Calculated properties

BaLi5 in P6/mmm
functional: DFT (PBE)
C33: 17.37 GPa
C44: 5.04 GPa
isotropic Poisson ratio (VRH): 0.306
polycrystalline longitudinal sound velocity: 3.321 km/s
vt (polycrystal): 1.756 km/s
θD from the mean sound velocity: 191.9 K

Ag3O in P-31m, trigonal
functional: DFT (r2SCAN)
cell volume per atom: 15 Å3/atom
experimental value: volume 15.16 Å³/atom (diffraction)

fluorite-type niobium dihydride
functional: r2SCAN, quasi-harmonic to first order
r2SCAN-calculated average linear thermal expansivity at T = 300 K: 5.7 ×10⁻⁶ K⁻¹
mean linear CTE (300–1000 K, r2SCAN): 9.6 ×10⁻⁶ K⁻¹
Grüneisen γ (300 K, r²SCAN): 1.41

PtAlCu2 in I-4m2, tetragonal
functional: MACE-MPA-0 (machine-learned potential)
Hill-averaged shear modulus GH: 51.99 GPa
aggregate Young's modulus Y (VRH): 140.6 GPa
C11: 210.3 GPa
C12: 122.3 GPa
C13: 145.0 GPa
C33: 181.7 GPa

RbTlBr3 in C2/m
functional: r2SCAN with spin-orbit coupling
r2SCAN spin splitting at the valence band maximum: 0.000 meV
Rashba parameter at the VBM (r2SCAN): 0.00 eV Å
r²SCAN spin-splitting energy ΔE at the CBM: 0.000 meV
Rashba parameter at the conduction band minimum (r2SCAN): 0.00 eV Å
valley splitting at the valence band maximum (r2SCAN): 0.000 meV

Cs3FeF6 in Fm-3m, cubic
functional: r2SCAN+U
formation energy from the elements: -2.9 eV/atom

LuYZrTa in Pmm2, orthorhombic
functional: DFT (PBEsol)
cell volume per atom: 24 Å3/atom

zinc-blende AlAs in F-43m, -2.25% biaxial strain in the (001) plane
functional: PBE+D3(BJ)
computed band gap: 1.2 eV
experimental value: unstrained AlAs (F-43m): band gap 2.23 eV

La5Cu4As4O4Cl2 in I4/mmm, tetragonal
functional: DFT (r2SCAN)
formation energy from the elements: -2.1 eV/atom

wurtzite zinc sulfide
functional: LDA+U
cell volume per atom: 18 Å3/atom
experimental value: volume 19.81 Å³/atom (diffraction)

VMoSi in F-43m, cubic
functional: PBE+rVV10L
magnetization M: 0.4 μ_B/atom

Sr2TiSnO6(100) surface in P4/mbm, tetragonal, 5.7 Å thick film
functional: DFT (PBE)
valence band maximum below the vacuum level: 5.5 eV

In3AlGa2Se6, 2D form
functional: DFT (LDA)
remark: doubtful
valence band maximum below the vacuum level: 6.3 eV

sphalerite-type cadmium telluride, +1.5% equibiaxial strain in (001), other strain components zero
functional: mBJ
electron effective mass: 0.14 m0
experimental value: unstrained CdTe (zincblende, F-43m): electron mass 0.1 m_e

magnesium silver antimonide in P4/mmm, tetragonal
functional: DFT (r2SCAN)
crystal density: 6.29 g/cm³
energy relative to competing phases: 87 meV atom⁻¹
cohesive energy (E_coh): 2.58 eV/atom
DOS at the Fermi level: 0.18 per eV per atom

3C-SiC in F-43m, +2% uniaxial strain along [110]
functional: revPBE+D3(BJ)
cell volume per atom: 10 Å3/atom
experimental value: unstrained SiC (F-43m): volume 10.35 Å³/atom (diffraction)

LiLaSnP2 in I-4m2, tetragonal
functional: DFT (r2SCAN)
crystal density: 5.02 g/cm³
energy relative to competing phases: 212 meV atom⁻¹
cohesive energy (E_coh): 3.87 eV/atom
DOS at the Fermi level: 0.43 per eV per atom

L12 TaCo3 in Pm-3m, +2% uniaxial strain along [001]
functional: DFT (LDA)
electronic density of states near the Fermi level (within about 0.2 eV): 1.041 states/eV per atom
Fermi velocity averaged over the Fermi surface: 2.523 10⁵ m/s

In2PAs in R-3m, rhombohedral
functional: DFT (PBEsol)
lowest ω_opt(Γ) (< 0 if imaginary): 98.10 cm^-1

InAlAs2 in P3m1, trigonal
functional: DFT (PBE)
Hill-averaged shear modulus GH: 30.73 GPa
aggregate Young's modulus Y (VRH): 78.10 GPa
C11: 100.7 GPa
C12: 39.18 GPa
C13: 27.97 GPa

MnS in Pbcm
functional: DFT (r2SCAN)
cell volume per atom: 24 Å3/atom
experimental value: MnS (F-43m): volume 21.95 Å³/atom (diffraction)

silver zinc tin sulfide in Pna21, orthorhombic
functional: r2SCAN+rVV10
crystal density: 4.84 g/cm³
energy relative to competing phases: 12 meV atom⁻¹
cohesive energy (E_coh): 3.46 eV/atom
experimental value: Ag2ZnSnS4 (pirquitasite, I-4): density 4.822 g/cm³ (calculated from X-ray cell, X-ray diffraction)

Ag2GeBr6 in C2/m, monoclinic
functional: r2SCAN+rVV10
crystal density: 5.18 g/cm³
energy relative to competing phases: 97 meV atom⁻¹
cohesive energy (E_coh): 2.61 eV/atom

ReMoS2Se2 in C2/m, monoclinic, 2D form, 1L
functional: PBE+D3(BJ)
cleaving energy: 0.6 J/m^2

InGaAl2N4 in Pm, monoclinic
functional: hybrid DFT (HSE06)
computed minimum direct band gap: 3.15 eV
crystal density: 5.19 g/cm³
energy relative to competing phases: 71 meV atom⁻¹

YbPtGa in Pnma, orthorhombic
functional: DFT (r2SCAN)
magnetization M: 0.0 μ_B/atom

La5CoSi2 in Fmmm
functional: DFT (r2SCAN)
magnetization M: 0.0 μ_B/atom

KBrO3 in P213
functional: DFT (r2SCAN)
cell volume per atom: 19 Å3/atom
experimental value: KBrO3 (R3m): volume 16.95 Å³/atom (diffraction)

SrHgSn in P3m1
functional: DFT (r2SCAN)
crystal density: 7.30 g/cm³
cohesive energy (E_coh): 2.46 eV/atom
DOS at the Fermi level: 0.32 per eV per atom

Mg4TeSe3 in Cm, monoclinic
functional: DFT (PBEsol)
B0: 44 GPa

HfNiSi in F-43m, at 2 GPa
functional: PET-OMat-S (machine-learned potential)
lowest ω_opt(Γ) (< 0 if imaginary): 245.7 cm^-1
mean κ_lat (T = 300 K): 35.26 W m-1 K-1
direction-averaged lattice contribution to the thermal conductivity at 300 K with every element isotopically pure: 35.94 W m-1 K-1

Zr3Cd in P4/mmm, tetragonal
functional: DFT (r2SCAN)
crystal density: 7.09 g/cm³
energy relative to competing phases: 14 meV atom⁻¹
cohesive energy (E_coh): 4.62 eV/atom
DOS at the Fermi level: 0.91 per eV per atom